Simulation summary

As measured, ZrNiSn (F-43m) has a smallest direct gap of 1.0 eV (half-Heusler, single crystal, optical reflectivity with Kramers-Kronig analysis). Calculations on half-Heusler zirconium nickel tin (structure relaxed at the r²SCAN level) with HISS yield a calculated Eg^dir of 1.39 eV.

With DFT-r2SCAN, we obtain for ordered Ge0.1875Si0.8125 in P1 an average net Bader charge per Ge atom of -0.32 e and an average net Bader charge per Si atom of 0.07 e.

With DFT-r2SCAN, we obtain for the (001) surface of Zr6ON2 in Pnnm (ending in half a plane of Zr2O over Zr2N) a shift of the outer Zr atoms toward the vacuum, relative to the slab midplane of -0.17 angstrom and a shift of the outer O atoms toward the vacuum, relative to the slab midplane of -0.09 angstrom.

With DFT-r2SCAN, we obtain for the (2-11) surface of Ti5Cr2C7 in P-1 a surface energy σ of 1.54 J/m2.

Calculations on CrGe2S14Y6 in P1 with DFT-r2SCAN yield a bulk-to-shear modulus ratio of 2.21, a P-wave velocity VP of 5.07 km/s, a shear wave velocity of 2.69 km/s, a mean sound velocity vm of 3.01 km/s, a θD of 324 K and a κL,min of 0.76 W/mK.

With DFT-r2SCAN, we obtain for LiS2Sc in R-3m a rigidity modulus of 39.4 GPa, a Young modulus of 96.6 GPa, a Poisson's ratio σ of 0.23, a mass density of 2.69 g cm⁻³, a bulk modulus (K) of 57.6 GPa and an AU of 0.55.

Calculations on Ag2CdS4Zr in I-42m (biaxially strained by -1.5% in the (100) plane) with DFT-HSE06 (remark: without LO-TO splitting) yield a highest-frequency Γ mode without LO–TO splitting of 368 cm⁻¹.

With DFT-HSE06, we obtain for stannite-type copper manganese tin selenide(001) (top layer a half layer of Cu, then 2 Se, pattern: 1 of 2 that end so, from the bulk band edges) a surface electron affinity χ of 4.53 eV.

With r2SCAN+rVV10, we obtain for P63/mmc Co(10-10) on P63/mmc Os(10-11), fit 3 a work of separation per unit area of 5.27 J/m2, a shortest film–substrate distance of 2.36 angstrom and a ΔΦ (Co relative to Os) of -0.605 eV.

Calculations on CaCl9Cs3Ge2 in P-3m1 with r2SCAN+rVV10 yield a me* (DOS) of 0.64 m0, an effective density of states in the conduction band at 300 K of 1.3e+19 cm⁻³, a spacing of the two lowest CBs of 0.10 eV, a hole effective mass mh* of 0.62 m0, a hole DOS mass mdh of 0.58 m0 and an effective density of states for holes at T = 300 K of 1.1e+19 cm⁻³.

With DFT-r2SCAN, we obtain for HfO8Sn2Zr in C2 a mh* (harmonic average over directions) of 2.161 m0, a highest zone-center phonon frequency of the computed cell of 734.7 cm⁻¹ and an excess enthalpy over a mechanical mixture of C2/c ZrSnO4 and C2/c HfSnO4 of 0.197 meV per atom.

Calculations on OsTa6V in I4/mmm with DFT-r2SCAN yield a σ_abs/V for a small spherical nanoparticle in water at λ = 400–700 nm of 12 μm²/μm³ and a σ_abs/V for a small spherical nanoparticle in water at λ = 700–1350 nm of 4.9 μm²/μm³.

With r2SCAN+rVV10, we obtain for BiS2Sc in C2/c a formation energy from the elements of -1.44 eV per atom.

With r2SCAN+rVV10, we obtain for Si0.51P0.26Y0.23O2.015 glass (remark: a learned potential made the glass) a ρ of 2.98 g cm⁻³.

Calculations on F4MgO8V4 in P1 with r2SCAN+U yield a rigidity modulus of 39.2 GPa, a Young modulus of 95.3 GPa, a Poisson's ratio σ of 0.21, a mass density of 3.40 g cm⁻³, a bulk modulus (K) of 49.7 GPa and an AU of 0.80.

With DFT-r2SCAN, we obtain for Cs3SrCa2F9 in P-3m1 a hole eff. mass (ab plane) of 9.2 m0 and a hole effective mass along the c axis of 10 m0.